At the r2SCAN+rVV10 level, Sr2Ag2SbP (space group P-6m2) (at 600 K) shows a lattice thermal conductivity of 0.78 W/mK, an isotope-pure lattice thermal conductivity (LTC) of 0.78 W/mK, a lattice contribution to the thermal conductivity with 100 nm grains of 0.66 W/mK, a phonon thermal diffusivity of 0.49 mm²/s, a C_V per unit volume of 1.61 MJ/(m³ K) and a heat-capacity-weighted anharmonic linewidth-to-frequency ratio in percent of 7.1. According to DFT-r2SCAN, Ag2FeGeS4 (space group I-4) has a maximum spin moment within an atomic sphere of 3.25 Bohr magnetons. According to DFT-HSE06, alpha-PbO2-type GeO₂ (space group Pbcn) has a computed minimum direct band gap of 3.985 eV. Experimentally, GeO2 (rutile, P42/mnm) has a band gap of 4.68 eV (10 K, optical absorption). According to r2SCAN with HSE06 band edges, an oxygen dopant on an arsenic site in AlGa₇As₈ (space group F-43m) (Wyckoff site 16e at 0.38, 0.38, 0.38, growth conditions giving the lowest defect formation energy) has a defect formation energy of the +1 charge state for E_F at the valence band edge of 3.05 eV, a defect formation energy of the 0 charge state for E_F at the valence band edge of 3.71 eV and a defect formation energy of the -1 charge state for E_F at the valence band edge of 4.53 eV. According to r2SCAN+U, W10O29 (space group P2/m) has a spin contribution to the total magnetic moment with SOC of 0.19 μB per formula unit. At the DFT-r2SCAN level, RhMg₃La (space group P2₁/m) shows a rigidity modulus of 19.7 GPa, an E of 52.1 GPa, a Poisson's ratio ν of 0.32, a crystal density of 4.48 g/cm3, a bulk modulus of 48.1 GPa and a universal anisotropy index A^U of 1.3. According to r2SCAN+U, FeZnMg₃₀O₃₂ (space group P4/mmm) (at a temperature of 300 K) has an upper cut-off frequency enclosing 50% of the integrated spectral thermal conductivity κ(ω) of 70 1/cm and an upper cut-off frequency enclosing 90% of the integrated spectral thermal conductivity κ(ω) of 324 1/cm. At the DFT-r2SCAN level, RuCa₄O₆ (space group R-3c) shows a rigidity modulus of 59.5 GPa, an E of 153 GPa, a Poisson's ratio ν of 0.29, a crystal density of 4.25 g/cm3, a bulk modulus of 117 GPa and a universal anisotropy index A^U of 0.54. According to DFT-r2SCAN, Rb3NaZn2H8 (space group P-3m1) has an in-plane (ab) electron effective mass of 0.44 m_0 and an electron effective mass along c of 0.82 m_0. According to PBEsol+DMFT, the (110) surface of Pt4Ni5 (space group C2/m) (6.7 Å film) has a maximum PM-phase persistent d-shell moment of 0.792 Bohr magnetons and a highest instantaneous on-site magnetic moment of the d electrons of 1.076 Bohr magnetons. At the r2SCAN+rVV10 level, double-layer Mg₃Si₄O₁₀(OH)₂ (remark: this method failed a lab check: normal stiffness) shows an out-of-plane interlayer force constant per unit area of 76.6 GPa/nm. According to r2SCAN+rVV10, non-crystalline Ta₂O₅–HfO₂–Sc₂O₃ (27.2 mol% Ta₂O₅, 52.9 mol% HfO₂, 19.9 mol% Sc₂O₃) (remark: a learned potential made the glass) has a volumetric mass density of 7.48 g/cm3. According to DFT-HSE06, Co₂OF₃ (space group Imma) has a max. abs. magnetic moment per Co atom (within atomic spheres) of 2.88 Bohr magnetons and a max. abs. magnetic moment per O atom (within atomic spheres) of 0.34 Bohr magnetons. At the r2SCAN+rVV10 level, Ir₃Sc₁₂Br₁₆ (space group P-1) shows a 45 component of the elastic stiffness tensor in Voigt notation of 0.3 GPa, a 46 component of the elastic stiffness tensor in Voigt notation of 0.2 GPa and a 56 component of the elastic stiffness tensor in Voigt notation of 1.5 GPa. At the DFT-r2SCAN level, HfZr3Zn2 (space group P4mm) (on the lattice of HfZr3Au2) shows an electron-phonon resistivity at 300 K of 52 μΩ cm. According to DFT-HSE06, Ba₃Si₆O₉N₄ (space group P3) has a computed energy gap of 6.0 eV.